We ran PBEsol, with HSE06's band energies on MoSeS (space group P6_3mc) (carriers: holes) and found that its hole mobility μh along the most favorable axis, calculated with full matrix elements is 510 cm²/Vs, its basal-plane μp is 510 cm²/Vs, its μp ∥ c (uniaxial crystal) is 200 cm²/Vs, its μ(m*_DOS/m0)^(3/2) for holes is 240 cm²/Vs, its momentum relaxation time τm for holes is 160 fs and its thermopower magnitude at a hole density of 10¹⁸ cm⁻³ from the same model is 400 μV/K. When CoRuAlSi (space group P4mm) is calculated with DFT-r2SCAN, the V/N is 11.9 A^3/atom. When zircon ErVO4 is calculated with r2SCAN0, the bulk modulus K is 157 GPa. When ErVO4 (I41/amd) is measured, the bulk modulus is 136 GPa (from Brillouin-scattering elastic constants). When the (201) ErNiSn surface (space group Pnma) (no spin) is calculated with DFT-r2SCAN, the specific surface energy is 1.35 J/m². When a hexagonal TaS2 (0001)/hexagonal Zn (0001) junction is calculated with r2SCAN+rVV10, the work of separation per unit area is 0.84 J/m², the minimum interfacial distance is 2.45 Å and the contact potential Vc is 1.88 eV. We ran r2SCAN+rVV10 on a cubic HfN (100)/orthorhombic PtO2 (110) junction and found that its minimum interfacial distance is 2.14 Å and its interface dipole Δ is -5.11 eV. When ThRu2Ge2 (space group I4/mmm) is calculated with DFT-r2SCAN, the ħω_p is 4.34 eV, the root-mean-square Fermi velocity is 5.42 ×10⁵ m/s, the interconnect figure of merit ρλ is 15.2 ×10⁻¹⁶ Ω m², the ħω_p,min is 3.34 eV, the plasma frequency along the direction where it is highest is 5.84 eV and the ρ0λ along the best axis is 9.10 ×10⁻¹⁶ Ω m². We ran DFT-r2SCAN on In5GaS7 (space group P21/m) and found that its computed E_gap is 0.76 eV. We ran PBEsol+DMFT on FeCo4Al3 (space group P4/mmm) (on the lattice of FeCo4Ga3) and found that its max. long-lived d moment (PM state) is 2.529 Bohr magnetons and its max. instantaneous d moment is 2.750 Bohr magnetons. When an AlB2-type YSi2 (10-10)/SiC (110) [F-43m] junction is calculated with r2SCAN+rVV10 (remark: this method failed a lab check: work of separation), the work of separation per unit area is 2.32 J/m². We ran DFT-r2SCAN on BaScSe2F (space group P4/mmm) and found that its Ba phonon band center is 75 cm⁻¹, its Sc phonon band center is 223 cm⁻¹, its Se phonon band center is 128 cm⁻¹ and its F phonon band center is 239 cm⁻¹. We ran r2SCAN+rVV10 on Lu2Te5O13 (space group P-1) and found that its elastic stiffness constant C24 is 3.3 GPa, its elastic stiffness constant C25 is -1.5 GPa, its elastic stiffness constant C26 is -11.7 GPa, its elastic stiffness constant C34 is -6.5 GPa, its elastic stiffness constant C35 is 7.3 GPa and its elastic stiffness constant C36 is 4.8 GPa. When La2YO3 (space group P-3m1) is calculated with DFT-r2SCAN, the proportion of the equilibrium crystal habit covered by {0001} faces is 5 %. We ran DFT-HSE06 on the point defect Br_{O} in non-crystalline O-Si (33.3 at.% Si, balance O) (mean over sites) (remark: this method missed its lab check; a learned potential made the glass; HSE06 spreads holes too much in silica; only 1 of 6 sites gave a value) and found that its E_vert(0→+1) referenced to the valence band maximum is 2.50 eV, its vertical charge transition level below the CBM, charge 0 to +1 is 5.06 eV, its E_vert(0→-1) referenced to the valence band maximum is 7.49 eV and its vertical charge transition level below the CBM, charge 0 to -1 is 0.07 eV. We ran DFT-r2SCAN on VMnCoGa (space group P-43m) and found that its computed E_gap is 0.00 eV. When Ta2CTe2 (space group R-3m) is calculated with r2SCAN+rVV10, the density of states at the Fermi level is 0.21 per eV per atom. When SbSiTe3 (space group R-3) is calculated with rev-vdW-DF2, the density is 5.49 g/cc and the energy above the lowest-energy combination of other phases is -29 meV atom⁻¹. When Ti5Ru3 (space group P4/mmm) is calculated with DFT-r2SCAN, the real relative permittivity (n² − k²) at 633 nm is 16 and the imaginary part of the dielectric constant at a wavelength of 633 nm is 34. When Ir2MoSi (space group P4/mmm) is calculated with DFT-r2SCAN, the imaginary part of the interband dielectric function at 3 eV is 25 and the imaginary part of the interband dielectric function at 5 eV is 12. When CdGa2S2Se2 (space group P1) (on the lattice of MnGa2S2Se2) is calculated with evGW0@r2SCAN, the computed direct gap Eg,dir is 3.231 eV. We ran r2SCAN+rVV10 on amorphous In54Sn30Zn16 oxide (remark: a learned potential made the glass; this method failed its lab check; its conductivities tend to be low) and found that its harmonic (Allen-Feldman) thermal conductivity at 100 K is 0.446 W/(m K), its harmonic (Allen-Feldman) thermal conductivity at 150 K is 0.586 W/(m K), its harmonic (Allen-Feldman) thermal conductivity at 200 K is 0.684 W/(m K), its harmonic (Allen-Feldman) thermal conductivity at 250 K is 0.751 W/(m K), its harmonic (Allen-Feldman) thermal conductivity at 400 K is 0.854 W/(m K) and its harmonic (Allen-Feldman) thermal conductivity at 500 K is 0.885 W/(m K). When SrHgS2 (space group R-3m) is calculated with DFT-HSE06, the E_form is -1.28 eV atom⁻¹. When BaHf5Sn3 (space group P-6m2) is calculated with DFT-r2SCAN (remark: the magnetic order is undecided), the magnetization M is 0.22 μB/atom. We ran r2SCAN+U on NiGa2O4 (space group P4_122) and found that its electron band mass is 0.29 m₀.